Values from experiment

Researchers measured KMnPH2O5 (Pmn21, 20 atoms per cell, diffraction) and found that its volume of the conventional unit cell is 232.1 Å³, or 11.61 Å³ per atom.
When Sn2PClO4 (Ama2, 32 atoms per cell, diffraction) is measured, the volume of the conventional unit cell is 555.8 Å³, or 17.37 Å³ per atom.
Researchers measured Na4HgP2 (R-3m, hexagonal axes, Z = 3, diffraction) and found that its volume of the conventional unit cell is 552.7 Å³, or 26.32 Å³ per atom.
Researchers measured Ag3AsS3 (proustite, R3c, hexagonal axes, 42 atoms per cell) and found that its volume of the conventional unit cell is 870.9 Å³, or 20.74 Å³ per atom.
When MnBr2 (P-3m1, Z = 1) is measured, the volume of the conventional unit cell is 81.48 Å³, or 27.16 Å³ per atom.
Researchers measured Sm2Ru2O7 (pyrochlore, Fd-3m, 88 atoms per cell) and found that its volume of the conventional unit cell is 1086 Å³, or 12.35 Å³ per atom.
When BaCuCO3F2 (Pbcm, 32 atoms per cell, diffraction) is measured, the volume of the conventional unit cell is 399.5 Å³, or 12.48 Å³ per atom.
When BaO (rock salt, Fm-3m, Z = 4) is measured, the volume of the conventional unit cell is 169.1 Å³, or 21.14 Å³ per atom.
When Sr2C5PO8NH8 (P-1, 50 atoms per cell, 295 K, diffraction) is measured, the volume of the conventional unit cell is 546.3 Å³, or 10.93 Å³ per atom.
Researchers measured Ce2O3 (hexagonal A-type, P-3m1, Z = 1) and found that its volume of the conventional unit cell is 79.42 Å³, or 15.88 Å³ per atom.
When SnO2 (rutile type, P42/mnm, 6 atoms per cell) is measured, the volume of the conventional unit cell is 70.4 Å³, or 11.73 Å³ per atom.
When NiAsSe (P213, Z = 4, diffraction) is measured, the volume of the conventional unit cell is 199.9 Å³, or 16.66 Å³ per atom.
When NdTe (Fm-3m, 8 atoms per cell, diffraction) is measured, the volume of the conventional unit cell is 244 Å³, or 30.50 Å³ per atom.
When Sr2LiOsO6 (I4/m, Z = 2, 90 K, time-of-flight neutron powder diffraction) is measured, the volume of the conventional unit cell is 241.8 Å³, or 12.09 Å³ per atom.
When TaS2 (α, CdI2 type, P-3m1, Z = 1) is measured, the volume of the conventional unit cell is 56.95 Å³, or 18.98 Å³ per atom.
Researchers measured B (R-3m, hexagonal axes, 36 atoms per cell, X-ray diffraction) and found that its volume of the conventional unit cell is 262 Å³, or 7.28 Å³ per atom.